Computed values

## α-SnSe
r2SCAN+rVV10 results
dE_g/dP: -97.9 meV/GPa
calculated change in band gap per unit volumetric strain: 2.84 eV
calculated dE_g^dir/d ln V: 4.36 eV
bulk modulus B: 29.0 GPa
experimental value: bulk modulus = 31.1 GPa (alpha-SnSe, GeS type, orthorhombic Pnma, synchrotron powder XRD in DAC)

## NiTi₆N₃ [P2₁/m]
r2SCAN results
average imaginary part of the interband relative permittivity (800–2500 nm): 40

## Mn5Si3-type Y₅Si₃
r2SCAN results
remark: without LO-TO splitting
highest Γ-point phonon frequency: 289 1/cm

## Hf3Mn2Rh [P4/mmm]
r2SCAN results
unscreened free-electron (Drude) plasma energy: 3.54 eV
smallest principal value of unscreened ħω_p: 3.06 eV
lowest volume plasmon energy Ep: 15.99 eV
fraction of incident sunlight absorbed by an opaque specimen: 45 %
VLT (10 nm film): 22 %
width of the photon-energy range with hyperbolic dispersion: 0.00 eV

## Ca5YTe6 [C2/m]
r2SCAN+rVV10 results
CIE 1976 lightness: 51
a* (CIELAB colour): 0.00
CIELAB b*: -9
C*ab: 9

## PuS₂Cl₂ [C2/m]
r2SCAN+rVV10 results
hole effective mass at 3° from [101]: 2.3 m₀
effective hole mass parallel to b: 35 m₀
hole effective mass along [101̄]: 39 m₀

## Pd3SnTe [Pmmn]
r2SCAN+rVV10 results
ε″ (interband, 3 eV): 7.9
ε″ (interband, 5 eV): 7.6

## WFeB₂ [Amm2]
r2SCAN results
density of electronic states at εF: 0.41 per eV per atom